Calculated properties

- HgBr2 in P42/nmc, #137: HSE06+D3 calculated E_g 2.43 eV [experiment: HgBr2 (Cmc21): band gap = 3.5 eV (end member of Hg(Br,I)2 series)]
- SnCrKS4 in Pm, #6: r²SCAN+rVV10 calculated E_g 1.41 eV
- rutile GeO2 in P42/mnm, +1.5% biaxial strain in the (001) plane: DFT-LDA calculated E_g 1.44 eV [experiment: unstrained GeO2 (rutile, P42/mnm): band gap = 4.68 eV]
- LuOF in R-3m, #166: HSE06@PBE calculated E_g 7.21 eV
- MgSr2O2Br2 in I4/mmm, #139: r²SCAN+rVV10 calculated E_g 4.44 eV
- SrNaP in P-62m, #189: DD-RSH-CAM with spin-orbit coupling calculated E_g 2.27 eV
- Sr2SnO8H8 in P21/c, #14: an optimally tuned hybrid with spin-orbit coupling calculated E_g 7.67 eV
- columbite TiO2: revTPSS calculated E_g 2.76 eV [experiment: TiO2 (Pbcn): band gap = 3.18 eV (powder, nanostructure, valence-loss EELS and UV-VIS diffuse reflectance)]